DFT results

## Ca2CoTeO6 (P21/c)
r²SCAN+U results
entropy of lattice vibrations at 50 K: 8 J/(mol K)
entropy of lattice vibrations at 100 K: 42 J/(mol K)
entropy of lattice vibrations at 200 K: 122 J/(mol K)
entropy of lattice vibrations at 298 K: 192 J/(mol K)
entropy of lattice vibrations at 600 K: 343 J/(mol K)
entropy of lattice vibrations at 1000 K: 465 J/(mol K)

## Sc4Ir7Ge6 (Im-3m)
r²SCAN results
entropy of lattice vibrations at 50 K: 49 J/(mol K)
entropy of lattice vibrations at 100 K: 180 J/(mol K)
entropy of lattice vibrations at 200 K: 405 J/(mol K)
entropy of lattice vibrations at 298 K: 559 J/(mol K)
entropy of lattice vibrations at 600 K: 847 J/(mol K)
entropy of lattice vibrations at 1000 K: 1061 J/(mol K)

## YTiGe (I4/mmm)
r²SCAN results
entropy of lattice vibrations at 50 K: 6.9 J/(mol K)
entropy of lattice vibrations at 100 K: 30.0 J/(mol K)
entropy of lattice vibrations at 200 K: 70.5 J/(mol K)
entropy of lattice vibrations at 298 K: 97.8 J/(mol K)
entropy of lattice vibrations at 600 K: 148.8 J/(mol K)
entropy of lattice vibrations at 1000 K: 186.6 J/(mol K)

## orthorhombic F4Pd (Fdd2)
r²SCAN results
entropy of lattice vibrations at 50 K: 10.0 J/(mol K)
entropy of lattice vibrations at 100 K: 32.0 J/(mol K)
entropy of lattice vibrations at 200 K: 76.0 J/(mol K)
entropy of lattice vibrations at 298 K: 112.5 J/(mol K)
entropy of lattice vibrations at 600 K: 189.0 J/(mol K)
entropy of lattice vibrations at 1000 K: 250.0 J/(mol K)

## triclinic C2CuF6O6S2 (P-1)
r²SCAN+rVV10 results
entropy of lattice vibrations at 50 K: 48 J/(mol K)
entropy of lattice vibrations at 100 K: 117 J/(mol K)
entropy of lattice vibrations at 200 K: 236 J/(mol K)
entropy of lattice vibrations at 298 K: 333 J/(mol K)
entropy of lattice vibrations at 600 K: 554 J/(mol K)
entropy of lattice vibrations at 1000 K: 746 J/(mol K)

## rhombohedral CaO12S3Ti (R3c)
r²SCAN results
entropy of lattice vibrations at 50 K: 26 J/(mol K)
entropy of lattice vibrations at 100 K: 85 J/(mol K)
entropy of lattice vibrations at 200 K: 201 J/(mol K)
entropy of lattice vibrations at 298 K: 298 J/(mol K)
entropy of lattice vibrations at 600 K: 520 J/(mol K)
entropy of lattice vibrations at 1000 K: 714 J/(mol K)

## NaCoRuCl6 (C2)
r²SCAN+U results
entropy of lattice vibrations at 50 K: 34.2 J/(mol K)
entropy of lattice vibrations at 100 K: 101.7 J/(mol K)
entropy of lattice vibrations at 200 K: 216.9 J/(mol K)
entropy of lattice vibrations at 298 K: 297.9 J/(mol K)
entropy of lattice vibrations at 600 K: 448.2 J/(mol K)
entropy of lattice vibrations at 1000 K: 561.6 J/(mol K)

## NdCu3Fe4O12 (Im-3)
r²SCAN+U results
entropy of lattice vibrations at 50 K: 12 J/(mol K)
entropy of lattice vibrations at 100 K: 68 J/(mol K)
entropy of lattice vibrations at 200 K: 214 J/(mol K)
entropy of lattice vibrations at 298 K: 350 J/(mol K)
entropy of lattice vibrations at 600 K: 650 J/(mol K)
entropy of lattice vibrations at 1000 K: 894 J/(mol K)

## trigonal GeNiO6Sb (P-31c)
r²SCAN+U results
entropy of lattice vibrations at 50 K: 7.2 J/(mol K)
entropy of lattice vibrations at 100 K: 33.3 J/(mol K)
entropy of lattice vibrations at 200 K: 96.3 J/(mol K)
entropy of lattice vibrations at 298 K: 154.8 J/(mol K)
entropy of lattice vibrations at 600 K: 287.1 J/(mol K)
entropy of lattice vibrations at 1000 K: 396.0 J/(mol K)

## tetragonal Ba2HfO6V (I4/mmm)
r²SCAN+U results
entropy of lattice vibrations at 50 K: 15 J/(mol K)
entropy of lattice vibrations at 100 K: 60 J/(mol K)
entropy of lattice vibrations at 200 K: 153 J/(mol K)
entropy of lattice vibrations at 298 K: 228 J/(mol K)
entropy of lattice vibrations at 600 K: 384 J/(mol K)
entropy of lattice vibrations at 1000 K: 507 J/(mol K)

## orthorhombic N2OSrW (Pca2_1)
r²SCAN results
entropy of lattice vibrations at 50 K: 8.5 J/(mol K)
entropy of lattice vibrations at 100 K: 30.5 J/(mol K)
entropy of lattice vibrations at 200 K: 74.0 J/(mol K)
entropy of lattice vibrations at 298 K: 109.0 J/(mol K)
entropy of lattice vibrations at 600 K: 183.5 J/(mol K)
entropy of lattice vibrations at 1000 K: 243.5 J/(mol K)

## w-BN (P63mc)
r²SCAN results
entropy of lattice vibrations at 50 K: 0.0 J/(mol K)
entropy of lattice vibrations at 100 K: 0.2 J/(mol K)
entropy of lattice vibrations at 200 K: 2.2 J/(mol K)
entropy of lattice vibrations at 298 K: 6.6 J/(mol K)
entropy of lattice vibrations at 600 K: 24.6 J/(mol K)
entropy of lattice vibrations at 1000 K: 45.2 J/(mol K)
observed: BN (P63/mmc): standard entropy 15 J/(mol K) (298.15 K, evaluated compilation)

## Ag2Zn3F8 (C2/m)
r²SCAN results
entropy of lattice vibrations at 50 K: 56 J/(mol K)
entropy of lattice vibrations at 100 K: 140 J/(mol K)
entropy of lattice vibrations at 200 K: 289 J/(mol K)
entropy of lattice vibrations at 298 K: 398 J/(mol K)
entropy of lattice vibrations at 600 K: 611 J/(mol K)
entropy of lattice vibrations at 1000 K: 774 J/(mol K)

## triclinic NaP2S6Tb (P-1)
r²SCAN results
entropy of lattice vibrations at 50 K: 34 J/(mol K)
entropy of lattice vibrations at 100 K: 98 J/(mol K)
entropy of lattice vibrations at 200 K: 207 J/(mol K)
entropy of lattice vibrations at 298 K: 287 J/(mol K)
entropy of lattice vibrations at 600 K: 447 J/(mol K)
entropy of lattice vibrations at 1000 K: 571 J/(mol K)

## rock-salt MnO
r²SCAN+U results
entropy of lattice vibrations at 50 K: 2.0 J/(mol K)
entropy of lattice vibrations at 100 K: 10.4 J/(mol K)
entropy of lattice vibrations at 200 K: 30.0 J/(mol K)
entropy of lattice vibrations at 298 K: 46.0 J/(mol K)
entropy of lattice vibrations at 600 K: 78.2 J/(mol K)
entropy of lattice vibrations at 1000 K: 103.0 J/(mol K)
observed: standard entropy 60.2 J/(mol K) (298 K)

## tetragonal DyGe2Ru2 (I4/mmm)
r²SCAN results
entropy of lattice vibrations at 50 K: 18.5 J/(mol K)
entropy of lattice vibrations at 100 K: 57.5 J/(mol K)
entropy of lattice vibrations at 200 K: 122.5 J/(mol K)
entropy of lattice vibrations at 298 K: 167.5 J/(mol K)
entropy of lattice vibrations at 600 K: 251.5 J/(mol K)
entropy of lattice vibrations at 1000 K: 314.5 J/(mol K)

## tetragonal F4FeSr (I4/mcm)
r²SCAN+U results
entropy of lattice vibrations at 50 K: 16.8 J/(mol K)
entropy of lattice vibrations at 100 K: 53.4 J/(mol K)
entropy of lattice vibrations at 200 K: 121.2 J/(mol K)
entropy of lattice vibrations at 298 K: 171.0 J/(mol K)
entropy of lattice vibrations at 600 K: 269.4 J/(mol K)
entropy of lattice vibrations at 1000 K: 344.4 J/(mol K)

## CaCu2F9 (P321)
r²SCAN results
entropy of lattice vibrations at 50 K: 26 J/(mol K)
entropy of lattice vibrations at 100 K: 85 J/(mol K)
entropy of lattice vibrations at 200 K: 203 J/(mol K)
entropy of lattice vibrations at 298 K: 296 J/(mol K)
entropy of lattice vibrations at 600 K: 487 J/(mol K)
entropy of lattice vibrations at 1000 K: 635 J/(mol K)

## α-MnMoO4-type CrO4V
r²SCAN+U results
entropy of lattice vibrations at 50 K: 4.2 J/(mol K)
entropy of lattice vibrations at 100 K: 19.8 J/(mol K)
entropy of lattice vibrations at 200 K: 60.6 J/(mol K)
entropy of lattice vibrations at 298 K: 97.8 J/(mol K)
entropy of lattice vibrations at 600 K: 183.0 J/(mol K)
entropy of lattice vibrations at 1000 K: 254.4 J/(mol K)

## monoclinic Cu2F8Sn (C2/m)
r²SCAN results
entropy of lattice vibrations at 50 K: 26 J/(mol K)
entropy of lattice vibrations at 100 K: 84 J/(mol K)
entropy of lattice vibrations at 200 K: 194 J/(mol K)
entropy of lattice vibrations at 298 K: 279 J/(mol K)
entropy of lattice vibrations at 600 K: 453 J/(mol K)
entropy of lattice vibrations at 1000 K: 590 J/(mol K)

## orthorhombic AsCdCoHO5 (Pnma)
r²SCAN+U results
entropy of lattice vibrations at 50 K: 19.8 J/(mol K)
entropy of lattice vibrations at 100 K: 56.7 J/(mol K)
entropy of lattice vibrations at 200 K: 125.1 J/(mol K)
entropy of lattice vibrations at 298 K: 181.8 J/(mol K)
entropy of lattice vibrations at 600 K: 306.9 J/(mol K)
entropy of lattice vibrations at 1000 K: 410.4 J/(mol K)

## rhombohedral Ba6O18Sc2W3 (R-3m)
r²SCAN results
entropy of lattice vibrations at 50 K: 58 J/(mol K)
entropy of lattice vibrations at 100 K: 197 J/(mol K)
entropy of lattice vibrations at 200 K: 464 J/(mol K)
entropy of lattice vibrations at 298 K: 679 J/(mol K)
entropy of lattice vibrations at 600 K: 1122 J/(mol K)
entropy of lattice vibrations at 1000 K: 1479 J/(mol K)

## Ag3NbTe2Se2 (Cmm2)
r²SCAN+rVV10 results
entropy of lattice vibrations at 50 K: 68.8 J/(mol K)
entropy of lattice vibrations at 100 K: 150.4 J/(mol K)
entropy of lattice vibrations at 200 K: 266.4 J/(mol K)
entropy of lattice vibrations at 298 K: 341.6 J/(mol K)
entropy of lattice vibrations at 600 K: 477.6 J/(mol K)
entropy of lattice vibrations at 1000 K: 579.2 J/(mol K)

## monoclinic B10Na2O17Tl2 (C2/c)
r²SCAN results
entropy of lattice vibrations at 50 K: 81 J/(mol K)
entropy of lattice vibrations at 100 K: 180 J/(mol K)
entropy of lattice vibrations at 200 K: 353 J/(mol K)
entropy of lattice vibrations at 298 K: 499 J/(mol K)
entropy of lattice vibrations at 600 K: 868 J/(mol K)
entropy of lattice vibrations at 1000 K: 1209 J/(mol K)

## monoclinic AgGeO5Sb (C2/c)
r²SCAN results
entropy of lattice vibrations at 50 K: 17.6 J/(mol K)
entropy of lattice vibrations at 100 K: 51.2 J/(mol K)
entropy of lattice vibrations at 200 K: 117.6 J/(mol K)
entropy of lattice vibrations at 298 K: 172.0 J/(mol K)
entropy of lattice vibrations at 600 K: 290.4 J/(mol K)
entropy of lattice vibrations at 1000 K: 386.4 J/(mol K)

## B1 HfN
r²SCAN results
entropy of lattice vibrations at 50 K: 3.6 J/(mol K)
entropy of lattice vibrations at 100 K: 13.8 J/(mol K)
entropy of lattice vibrations at 200 K: 31.8 J/(mol K)
entropy of lattice vibrations at 298 K: 46.4 J/(mol K)
entropy of lattice vibrations at 600 K: 77.2 J/(mol K)
entropy of lattice vibrations at 1000 K: 101.6 J/(mol K)
observed: standard entropy 45.2 J/(mol K) (cubic, 298 K)

## rhombohedral GaO6ScZn3 (R3m)
r²SCAN results
entropy of lattice vibrations at 50 K: 12 J/(mol K)
entropy of lattice vibrations at 100 K: 50 J/(mol K)
entropy of lattice vibrations at 200 K: 136 J/(mol K)
entropy of lattice vibrations at 298 K: 213 J/(mol K)
entropy of lattice vibrations at 600 K: 380 J/(mol K)
entropy of lattice vibrations at 1000 K: 514 J/(mol K)

## trigonal Ba3MgO9Sb2 (P-3m1)
r²SCAN results
entropy of lattice vibrations at 50 K: 21 J/(mol K)
entropy of lattice vibrations at 100 K: 87 J/(mol K)
entropy of lattice vibrations at 200 K: 225 J/(mol K)
entropy of lattice vibrations at 298 K: 336 J/(mol K)
entropy of lattice vibrations at 600 K: 568 J/(mol K)
entropy of lattice vibrations at 1000 K: 753 J/(mol K)

## orthorhombic AsBBaS4 (Pnma)
r²SCAN+rVV10 results
entropy of lattice vibrations at 50 K: 29.4 J/(mol K)
entropy of lattice vibrations at 100 K: 77.7 J/(mol K)
entropy of lattice vibrations at 200 K: 155.4 J/(mol K)
entropy of lattice vibrations at 298 K: 210.7 J/(mol K)
entropy of lattice vibrations at 600 K: 321.3 J/(mol K)
entropy of lattice vibrations at 1000 K: 407.4 J/(mol K)

## rhombohedral Fe3O24P6Sn2Ti (R3)
r²SCAN+U results
entropy of lattice vibrations at 50 K: 65 J/(mol K)
entropy of lattice vibrations at 100 K: 191 J/(mol K)
entropy of lattice vibrations at 200 K: 443 J/(mol K)
entropy of lattice vibrations at 298 K: 659 J/(mol K)
entropy of lattice vibrations at 600 K: 1145 J/(mol K)
entropy of lattice vibrations at 1000 K: 1566 J/(mol K)

## calcite-type VBO3 (R-3c)
r²SCAN+U results
entropy of lattice vibrations at 50 K: 1.0 J/(mol K)
entropy of lattice vibrations at 100 K: 8.0 J/(mol K)
entropy of lattice vibrations at 200 K: 33.0 J/(mol K)
entropy of lattice vibrations at 298 K: 59.0 J/(mol K)
entropy of lattice vibrations at 600 K: 123.0 J/(mol K)
entropy of lattice vibrations at 1000 K: 179.5 J/(mol K)

## In4SbAs3 (P-43m)
r²SCAN+rVV10 results
entropy of lattice vibrations at 50 K: 54.4 J/(mol K)
entropy of lattice vibrations at 100 K: 131.2 J/(mol K)
entropy of lattice vibrations at 200 K: 244.8 J/(mol K)
entropy of lattice vibrations at 298 K: 319.2 J/(mol K)
entropy of lattice vibrations at 600 K: 455.2 J/(mol K)
entropy of lattice vibrations at 1000 K: 556.0 J/(mol K)